MACE-MPA-0 (machine-learned potential) predicts that LuSbSe (I4/mmm) has a softest optical mode frequency at q = 0 (negative if unstable) of 30.82 cm-1.
Experimentally, unstrained CoAs2 (P21/c) has a thermal conductivity of 11.7 W/(m K) (polycrystal, 300 K, total thermal conductivity). r2SCAN predicts that cobalt diarsenide (CoAs2) (P21/c) (-0.5% axial strain in the [010] direction) has a softest optical mode frequency at q = 0 (negative if unstable) of 106.4 cm-1, a direction-averaged lattice contribution to the thermal conductivity at 300 K of 27.85 W/(m·K) and a directionally averaged lattice thermal conductivity at 300 K without isotope scattering of 27.85 W/(m·K).
HSE06+D3 gives HfW2O8 (P-3m1) (+0.8% biaxial strain in the (0001) plane) a softest optical mode frequency at q = 0 (negative if unstable) of 54.83 cm-1.
HSE06 gives ordered Ga0.25Al0.75As0.75Sb0.25 (P3m1) ((0001) biaxial strain, ε = +2.4%) a softest optical mode frequency at q = 0 (negative if unstable) of 48.20 cm-1.